Simulation summary

[r2SCAN+D3(BJ)-ATM] SrCa3O4 [Pm-3m], +3% biaxial strain parallel to (001), zero out-of-plane strain: min. optical phonon freq. at Γ (imag. as negative) = 133.4 cm-1, average high-frequency dielectric constant = 3.510, directionally averaged long-wavelength refractive index = 1.874, signed birefringence (nε − nω) = 0.006
[PBEsol] Hg7Se6Te [R3m]: min. optical phonon freq. at Γ (imag. as negative) = 13.35 cm-1
[PBEsol] CsLaPbF6 [P3]: min. optical phonon freq. at Γ (imag. as negative) = 34.42 cm-1, average high-frequency dielectric constant = 3.046, directionally averaged long-wavelength refractive index = 1.745, signed birefringence (nε − nω) = 0.024
[r2SCAN] magnesium metasilicate ilmenite, uniaxial strain ε = -0.75% along [1-100]: min. optical phonon freq. at Γ (imag. as negative) = 290.6 cm-1, average high-frequency dielectric constant = 2.993, directionally averaged long-wavelength refractive index = 1.730; vs experimental value: unstrained MgSiO3 (Pbca): electronic permittivity = 2.66 (along c, 60 K, polarised infrared reflectance); unstrained MgSiO3 (clinoenstatite): refractive index = 1.66 (at 589 nm, single value)
[PET-OMat-S (machine-learned potential)] InAu2Sb [R-3m] (remark: doubtful: it relaxed to a cell whose proportions differ from the given one's by over 8%): min. optical phonon freq. at Γ (imag. as negative) = 72.15 cm-1
[r2SCAN] In3GaAs2Bi2 [Pmm2] (remark: metallic, and in good metals electrons carry most of the heat; the lattice part leaves out scattering by electrons, so may be too high): min. optical phonon freq. at Γ (imag. as negative) = 30.28 cm-1, κl,avg (300 K) = 5.086 W/m-K, direction-averaged lattice contribution to the thermal conductivity at room temperature with every element isotopically pure = 5.091 W/m-K
[HSE06] ZrIrCu [Cmcm], at 15 GPa: min. optical phonon freq. at Γ (imag. as negative) = 92.56 cm-1
[SevenNet-l3i5+D3(BJ) (machine-learned potential)] zinc orthosilicate (Zn2SiO4) [Imma]: min. optical phonon freq. at Γ (imag. as negative) = 93.78 cm-1
[r2SCAN] BaTiMnBi2O [Pmmm] (remark: doubtful): min. optical phonon freq. at Γ (imag. as negative) = 68.41 cm-1
[GFN1-xTB (tight binding)] BeCu2Br4 [I-42m]: min. optical phonon freq. at Γ (imag. as negative) = 54.57 cm-1
[PBEsol] Ag2TlPO4 [I-42m]: min. optical phonon freq. at Γ (imag. as negative) = -29.69 cm-1, average high-frequency dielectric constant = 5.014, directionally averaged long-wavelength refractive index = 2.239
[PBEsol] Ge2SiN4 [Fd-3m]: min. optical phonon freq. at Γ (imag. as negative) = 142.9 cm-1, average high-frequency dielectric constant = 6.316, directionally averaged long-wavelength refractive index = 2.513, signed birefringence (nε − nω) = 0.000
[PBEsol] In2Al5As4P3 [R3m], -1% biaxial strain in the (0001) plane: min. optical phonon freq. at Γ (imag. as negative) = 32.42 cm-1
[HSE06] VCrB2 [Amm2], at 10 GPa: min. optical phonon freq. at Γ (imag. as negative) = 292.9 cm-1
[r2SCAN] wurtzite zinc monoxide, uniaxial strain ε = +1% along [11-20]: min. optical phonon freq. at Γ (imag. as negative) = 92.02 cm-1, κl,avg (300 K) = 48.77 W/m-K, κL perpendicular to c at room temperature = 47.18 W/m-K, lattice thermal conductivity parallel to c (300 K) = 51.94 W/m-K, direction-averaged lattice contribution to the thermal conductivity at room temperature with every element isotopically pure = 54.02 W/m-K; vs experimental value: unstrained ZnO (P63mc): thermal conductivity = 54 W/(m K) (single crystal, along c, 300 K); unstrained ZnO (hexagonal, P63mc): thermal conductivity = 54 W/(m K) (300 K, mean over crystal axes); unstrained ZnO (wurtzite, P63mc): thermal conductivity = 60 W/(m K) (in the basal plane)
[PBEsol] NiLi7 [Fm-3m]: min. optical phonon freq. at Γ (imag. as negative) = 20.82 cm-1
[r2SCAN] CdHgZnSe3 [Imm2]: min. optical phonon freq. at Γ (imag. as negative) = 23.92 cm-1
[r2SCAN] Sr2Pb4Te5S [C2/m]: min. optical phonon freq. at Γ (imag. as negative) = -25.07 cm-1
[PBEsol] Y2AlN3 [Immm]: min. optical phonon freq. at Γ (imag. as negative) = -281.6 cm-1
[EAM (force field)] Mo2Ag2Cu [I4mm], at 4 GPa (remark: doubtful: it relaxed to a cell whose proportions differ from the given one's by over 8%): min. optical phonon freq. at Γ (imag. as negative) = 77.46 cm-1
[PBEsol] Ta3N2 [R-3c]: min. optical phonon freq. at Γ (imag. as negative) = 121.0 cm-1, phonon-limited basal-plane resistivity at room temperature = 41.71 μΩ cm, c-axis electron-phonon resistivity at room temperature = 36.99 μΩ cm, λep = 0.681, electronic mean free path ℓ at room temperature = 3.272 nm
[HSE06] HfMo2N2 [Immm]: min. optical phonon freq. at Γ (imag. as negative) = -47.93 cm-1
[r2SCAN] Nb2WMo [Fm-3m]: min. optical phonon freq. at Γ (imag. as negative) = 176.8 cm-1
[PBEsol] Ba2ZnF6 [P-3m1]: min. optical phonon freq. at Γ (imag. as negative) = -66.04 cm-1, average high-frequency dielectric constant = 2.773, directionally averaged long-wavelength refractive index = 1.665, signed birefringence (nε − nω) = -0.002
[r2SCAN] Zn2Al [C2/m]: min. optical phonon freq. at Γ (imag. as negative) = 77.61 cm-1
[r2SCAN+D3(BJ)] BiSbOS2 [P4/nmm], -1.5% biaxial strain in the (001) plane: min. optical phonon freq. at Γ (imag. as negative) = -146.2 cm-1
[PET-OMat-S (machine-learned potential)] HfSiSe [P4/nmm], +2% biaxial strain in the (100) plane, other dimensions held: min. optical phonon freq. at Γ (imag. as negative) = 79.59 cm-1
[PET-OMat-S (machine-learned potential)] PtPdIn [C2/m]: min. optical phonon freq. at Γ (imag. as negative) = 62.05 cm-1
[r2SCAN] Ca2Sn3O8 [C2/m], uniaxial strain ε = +1% along [010]: min. optical phonon freq. at Γ (imag. as negative) = 120.8 cm-1, average high-frequency dielectric constant = 3.450, directionally averaged long-wavelength refractive index = 1.857
[HISS] NiSn2 [Fm-3m]: min. optical phonon freq. at Γ (imag. as negative) = 151.5 cm-1
[PBEsol] Mg2YSi2 [P4/mmm]: min. optical phonon freq. at Γ (imag. as negative) = 147.3 cm-1
[r2SCAN] InAl4P5 [Imm2], +2.25% shear, axes [100] and [001]: min. optical phonon freq. at Γ (imag. as negative) = 77.65 cm-1, average high-frequency dielectric constant = 7.735, directionally averaged long-wavelength refractive index = 2.781